With HSE06, we obtain for PtSnTe (space group P2$_1$3) a computed smallest direct gap of 0.52 eV and a computed band gap with SOC of 0.28 eV.
Calculations on Ca2Mn(BO3)2 (space group P-1) with HSE06 yield a computed smallest direct gap of 4.73 eV.
Calculations on Ba(OH)Br·4H$_2$O (space group P$\bar{1}$) with HSE06 yield a computed smallest direct gap of 5.67 eV and a computed band gap with SOC of 5.59 eV.
With HSE06, we obtain for Ba$_2$CaCo$_2$O$_6$ (space group R$\bar{3}$m) a computed smallest direct gap of 3.56 eV.
With HSE06, we obtain for LaWO$_4$Br (space group C2/m) a computed smallest direct gap of 4.06 eV, a computed band gap with SOC of 3.70 eV and a computed E$_g$^dir (with SOC) of 4.00 eV.
With HSE06, we obtain for Fr$_2$(NH$_3$)H$_2$ (space group Cm) a computed smallest direct gap of 3.57 eV, a computed band gap with SOC of 3.52 eV and a computed E$_g$^dir (with SOC) of 3.55 eV.
Calculations on RaCuTe$_2$O$_7$ (space group Ama2) with r2SCAN+U yield a computed smallest direct gap of 2.38 eV and a computed band gap with SOC of 2.33 eV.
With HSE06, we obtain for Rb2LiSbF6 (space group Fm-3m) a computed smallest direct gap of 5.78 eV, a computed band gap with SOC of 5.07 eV and a computed E$_g$^dir (with SOC) of 5.62 eV.
With HSE06, we obtain for Cu3VTe3S (space group R3m) a computed smallest direct gap of 1.50 eV, a computed band gap with SOC of 0.99 eV and a computed E$_g$^dir (with SOC) of 1.50 eV.
Calculations on ZB InAs with HSE06+D3 yield a computed smallest direct gap of 0.60 eV, a computed band gap with SOC of 0.47 eV, a D$_{calc}$ of 5.76 g/cm³ and an energy relative to competing phases of -219 meV atom⁻¹. When it is measured, the band gap is 0.36 eV, the band gap is 0.35 eV (bulk) and the density is 5.71 g/cm³ (sphalerite).
Calculations on FeI$_3$Br$_4$ (space group Imm2) with HSE06 yield a computed smallest direct gap of 1.81 eV and a computed band gap with SOC of 1.68 eV.
With HSE06, we obtain for Tl$_2$GeOS$_2$ (space group P$\bar{1}$) a computed smallest direct gap of 2.94 eV, a computed band gap with SOC of 2.55 eV and a computed E$_g$^dir (with SOC) of 2.75 eV.
With r2SCAN+rVV10, we obtain for RbK₂Np₃S₈ (space group #8) a computed smallest direct gap of 0.68 eV and a computed band gap with SOC of 0.55 eV.
With HSE06, we obtain for TlTmIn2Cl6 (space group R-3) (remark: 4f levels left out) a computed smallest direct gap of 3.63 eV, a computed band gap with SOC of 3.55 eV and a computed E$_g$^dir (with SOC) of 3.55 eV.
With HSE06, we obtain for Rb₂CeI₄Cl₂ (space group #12) a computed smallest direct gap of 1.94 eV, a computed band gap with SOC of 1.64 eV and a computed E$_g$^dir (with SOC) of 1.74 eV.
Calculations on Bi4O7 (space group P-1) with r2SCAN yield a computed smallest direct gap of 1.66 eV and a computed band gap with SOC of 1.49 eV. As measured, it has a band gap of 1.89 eV (optical gap quoted from earlier work) and a band gap of 1.82 eV (powder, UV-vis diffuse reflectance).
With HSE06, we obtain for MoO$_3$ (space group Cc) a computed smallest direct gap of 4.02 eV. Experiment gives MoO3 (orthorhombic alpha-MoO3, Pnma) a smallest direct gap of 3.2 eV (nanostructure, diffuse reflectance spectroscopy).
Calculations on Gd$_3$CmZr$_4$O$_{14}$ (space group R$\bar{3}$m) with HSE06 yield a computed smallest direct gap of 4.45 eV and a computed band gap with SOC of 3.77 eV.
With GW (G₀W₀@r2SCAN), we obtain for SrMnSbF (space group P4/nmm) a computed smallest direct gap of 1.66 eV, a computed band gap with SOC of 1.40 eV, a Z(VBM) of 0.73 and a CBM quasiparticle weight Z of 0.70.
With HSE06, we obtain for Ba$_2$FeTeO$_6$ (space group I4/mmm) a computed smallest direct gap of 2.10 eV and a computed band gap with SOC of 1.72 eV.
Calculations on Ca₂CeH₈ (space group #71) with HSE06 yield a computed smallest direct gap of 2.11 eV, a computed band gap with SOC of 2.03 eV and a computed E$_g$^dir (with SOC) of 2.03 eV.
Calculations on 1:2 ordered perovskite Ba$_3$MgTa$_2$O$_9$ with r2SCAN yield a computed smallest direct gap of 4.05 eV.
Calculations on Sr5Bi3N (space group I4/mcm) with HSE06 yield a computed smallest direct gap of 1.08 eV, a computed band gap with SOC of 0.84 eV and a computed E$_g$^dir (with SOC) of 0.89 eV.
Calculations on C$_{13}$H$_{13}$BrN$_2$O$_5$ (space group P2$_1$) with HSE06 yield a computed smallest direct gap of 3.39 eV and a computed band gap with SOC of 3.35 eV.